DFT results

We ran r2SCAN+D3(BJ) on trigonal NbS8Sn2Ti in P3m1 and found that its lattice constant a is 3.532 Å, its lattice constant c is 23.48 Å, its density is 4.154 g/cm³ and its mean distance to the nearest neighbour is 2.505 Å. When tetragonal P2S8Zn3 in P-4n2 is calculated with DFT-HSE06, the lattice constant a is 7.901 Å and the lattice constant c is 9.126 Å. Experiment gives it a = 7.823, c = 9.053 Å (diffraction). We ran r2SCAN+rVV10 on orthorhombic tin(II) bromide in Pnma (+3% uniaxial strain along [001]) and found that its lattice constant a is 8.396 Å, its lattice constant b is 4.184 Å, its lattice constant c is 10.76 Å, its density is 4.893 g/cm³, its mean distance to the nearest neighbour is 2.813 Å and its shortest distance from Sn to its first shell of neighbours is 2.778 Å. Measurements on SnBr2 (Pnma) find a = 8.394, b = 4.237, c = 10.525 Å (X-ray powder diffraction, on the paper's own axes). Measurements on unstrained SnBr2 (Pnma) find a density of 4.92 g/cm³. We ran DFT-r2SCAN on monoclinic CoNiZr2 in P2_1/m (at 12 GPa) and found that its lattice constant a is 5.099 Å, its lattice constant b is 3.969 Å, its lattice constant c is 6.287 Å, its density is 8.222 g/cm³, its mean distance to the nearest neighbour is 2.573 Å and its shortest distance from Zr to its first shell of neighbours is 2.560 Å.